Computed values

At the r²SCAN level, Sr2Li3C6O6N6F [P6_3/m] shows a total (electronic + ionic) dielectric constant of 8.
According to r²SCAN, BiAgBa3O6 [R-3c] has a total (electronic + ionic) dielectric constant of 16.
According to r²SCAN, Zn3Sr2As2O2 [I4/mmm] has a total (electronic + ionic) dielectric constant of 23.
According to GGA-PBEsol, HfPt2O6 [P-31m] has a total (electronic + ionic) dielectric constant of 17.
According to r²SCAN and r²SCAN+rVV10, ordered Sn0.75Ge0.25S [Pm] has a total (electronic + ionic) dielectric constant of 26.
According to r²SCAN, YPS (Y2Si2O7) [P2_1/m] has a total (electronic + ionic) dielectric constant of 12.
At the r²SCAN+rVV10 and HSE06 level, C8H10MnN12 [P-1] shows a total (electronic + ionic) dielectric constant of 4.
According to r²SCAN, Li2LaGaO4 [I-42m] (on the lattice of Li2LaAlO4) has a total (electronic + ionic) dielectric constant of 13.
According to GGA-PBEsol, Na2ZrF6 [P-31m] has a total (electronic + ionic) dielectric constant of 6.
According to GGA-PBEsol, IrSiS [P2_1/c] has a total (electronic + ionic) dielectric constant of 19.
According to r²SCAN and r²SCAN+rVV10, Ba2OI2 [Ibam] has a total (electronic + ionic) dielectric constant of 9.
According to r²SCAN, Au3P11 [Cm] has a total (electronic + ionic) dielectric constant of 14.
At the r²SCAN and r²SCAN+rVV10 level, BiCa2Ba2SbSe [I4mm] shows a total (electronic + ionic) dielectric constant of 35.
According to RPBE, Gd-211 (Gd-211) has a total (electronic + ionic) dielectric constant of 29. In experiments on BaGd2CuO5 (Pnma), the static permittivity is 16 (at 11.05 GHz).
At the r²SCAN level, RbBeCl3 [Cmc21] (+1.6% uniaxial strain along [001]) shows a total (electronic + ionic) dielectric constant of 5.
At the GGA-PBEsol level, rock-salt baria [Fm-3m] shows a total (electronic + ionic) dielectric constant of 111. As measured, it has a static permittivity of 34 (298 K).
According to GGA-PBEsol, Mg4S2SeTe [P3m1] (-1% biaxial strain in the (0001) plane) (remark: doubtful) has a total (electronic + ionic) dielectric constant of 7.
At the HSE06+D3 level, palladium disulfide (PdS2) [R-3m] shows a total (electronic + ionic) dielectric constant of 16.
According to r²SCAN, Sc3LuS4F4 [I4mm] (remark: doubtful) has a total (electronic + ionic) dielectric constant of 21.
According to r²SCAN and HSE06, rubidium ruthenate(VI) (Rb2RuO4) [Pnma] (remark: has imaginary modes) has a total (electronic + ionic) dielectric constant of 10.
At the r²SCAN level, ZnV2O6 [Amm2] shows a total (electronic + ionic) dielectric constant of 13. As measured, ZnV2O6 (C2/m) has a static permittivity of 14.6 (polycrystal, microwave dielectric measurement).
At the r²SCAN+rVV10 level, InGeSiAs [Pmn2_1] shows a total (electronic + ionic) dielectric constant of 15.
At the r²SCAN and r²SCAN+rVV10 level, digallium trisulfide (Ga2S3) [I4_1md] shows a total (electronic + ionic) dielectric constant of 7. Experimentally, Ga2S3 (γ, F-43m) has a static permittivity of 7.5 (298 K, infrared reflectivity).
According to GGA-PBEsol, InAgMg2S4 [I-42m] has a total (electronic + ionic) dielectric constant of 8.
According to GGA-PBEsol, RbCsTe [P4/nmm] has a total (electronic + ionic) dielectric constant of 6.
According to r²SCAN, bismuth sesquioxide (Bi2O3) [Pbcn] has a total (electronic + ionic) dielectric constant of 38. In experiments on Bi2O3 (P21/c), the static permittivity is 18.2 (298 K, at 2 MHz).
According to r²SCAN+U and HSE06, Mg2InMoO6 [P1] has a total (electronic + ionic) dielectric constant of 17.
At the r²SCAN level, ScSr2F7 [P2_1/c] shows a total (electronic + ionic) dielectric constant of 9.
According to r²SCAN, AgSrTeCl [P4/nmm] has a total (electronic + ionic) dielectric constant of 15.
At the GGA-PBEsol level, ordered AgGe0.5Si0.5S2 [Fmm2] (remark: doubtful) shows a total (electronic + ionic) dielectric constant of 20.
At the GGA-PBEsol level, ScGaMgSe2Te2 [C2] (remark: doubtful) shows a total (electronic + ionic) dielectric constant of 11.
At the r²SCAN level, Cs6Lu8O18 [P-1] shows a total (electronic + ionic) dielectric constant of 10.